Computed values

compound & symmetry & system & theory & remark & result & lab value \\
\hline
amorphous Si54Al46 oxide & - & - & r2SCAN & a learned potential made the glass & static dielectric constant 5.618 & - \\
Sr$_3$Zn$_2$P$_4$ & C2/m & evaluated at temperature T = 300 K & r2SCAN & - & median free path (heat carriers) 31 nm; median speed (heat carriers) 2.6 km/s; median lifetime (heat carriers) 10 ps & - \\
Zr$_3$ZnN & Cmcm & - & r2SCAN & - & density 6.86 g/cm³; energy above competing phases -55 meV/atom; cohesive energy 5.67 eV/atom; states at Fermi level 0.68 per eV per atom & - \\
Ni2Pd5Al & Pbam & - & r2SCAN & - & largest spin moment within a sphere 1.03 μB; best other order less best altermagnet -31 meV per magnetic atom & - \\
hydrogen hexatitanate & C2/m & - & r2SCAN & without LO-TO splitting & top optical phonon 3569 cm-1 & - \\
KIrAu$_3$C$_6$N$_6$ & P312 & - & r2SCAN & - & volume 18.2 Å³/atom & - \\
Fe$_3$Co & Imma & - & r2SCAN & - & reflectance (450 nm) 51 %; reflectance (550 nm) 53 %; reflectance (633 nm) 55 %; reflectance (650 nm) 56 % & - \\
ZnSnSbAs & Cc & Sb vacancy & r2SCAN+rVV10 with HSE06 band edges & - & transition level above valence band (0/-1) 0.12 eV; transition level below conduction band (0/-1) 0.39 eV & - \\
TaNbPd$_2$B$_2$ & Amm2 & - & r2SCAN & - & electrons per atom (filled shells, Ta 5d) 3.8; band centre from the Fermi level (filled shells, Ta 5d) -3.52 eV; electrons per atom (filled shells, Nb 4d) 4.0; band centre from the Fermi level (filled shells, Nb 4d) -3.34 eV; electrons per atom (filled shells, Pd 4d) 9.2; band centre from the Fermi level (filled shells, Pd 4d) -3.50 eV & - \\
8H-zinc sulfide & - & at 3 gigapascals & optPBE-vdW & - & volume 19.6 Å³/atom & ZnS (8-layer polytype, P63mc) at ambient pressure: volume 19.71 Å³/atom (diffraction) \\
VNiPt$_2$ & I4/mmm & - & r2SCAN & - & mean Bader basin volume (V) 9.0 Å³; mean Bader basin volume (Ni) 10.7 Å³; mean Bader basin volume (Pt) 17.1 Å³ & - \\
Sr$_2$SeS & R-3m & - & r2SCAN+rVV10 & without LO-TO splitting & top optical phonon 216 cm-1 & - \\
RbLiMg$_3$O$_4$ & Cm & with the lattice vectors of RbLiCd$_3$O$_4$ & r2SCAN & without LO-TO splitting & top optical phonon 526 cm-1 & - \\
ZnPI & Cmcm & - & LDA & - & lowest optical phonon at the zone centre (negative if imaginary) 39.17 cm⁻¹ & - \\
Mn$_2$SnS$_4$ & P2/m & - & HSE06 & - & calculated band gap 0.00 eV & - \\
KBiSTe & R3m & - & PBEsol & doubtful & hole mass (harmonic mean over directions) 0.340 m_e & - \\
Y$_8$Sn$_5$Ge & I-4 & - & r2SCAN & - & electrons per atom (filled shells, Ge 4s) 1.4; band centre from the Fermi level (filled shells, Ge 4s) -8.40 eV; electrons per atom (filled shells, Ge 4p) 3.3; band centre from the Fermi level (filled shells, Ge 4p) -2.14 eV & - \\
ZrNbC$_2$ & P-6m2 & at 5 gigapascals & r2SCAN & - & density of states within about 0.2 eV of the Fermi level 0.492 states/eV per atom; mean Fermi velocity 4.542 10⁵ m/s & - \\
Pd$_2$AgBi & Fm-3m & - & r2SCAN & - & phonon energy below which half of the resistivity at 77 K lies 5.0 meV & - \\
orthorhombic bismuth selenide & Pnma & point defect Cu$_{\mathrm{Bi}}$ & the study of a defect (r2SCAN+rVV10, along one configuration coordinate) & - & width of the defect's emission band at half its height, at 300 K 0.23 eV; defect's Huang-Rhys factor 12.4 & - \\
amorphous LaAlO3 & - & interstitial C, mean over sites & HSE06 & this method failed its lab check; a learned potential made the glass & effective correlation energy U (charge -3) -0.19 eV & - \\
Cs3Sc2CrTe6 & C2/m & - & r2SCAN+rVV10 & - & magnetisation 0.085 T & - \\
B$_3$P$_2$Sb & Imm2 & at 6 gigapascals & AM05 & - & volume 13.1 Å³/atom & - \\
KNa$_2$Sb & Fm-3m & - & r2SCAN+rVV10 & - & bulk over shear modulus 1.37; longitudinal sound speed 3.80 km/s; transverse sound speed 2.31 km/s; mean sound speed 2.56 km/s; Debye temperature 250 K; minimum lattice thermal conductivity 0.51 W/(m K) & - \\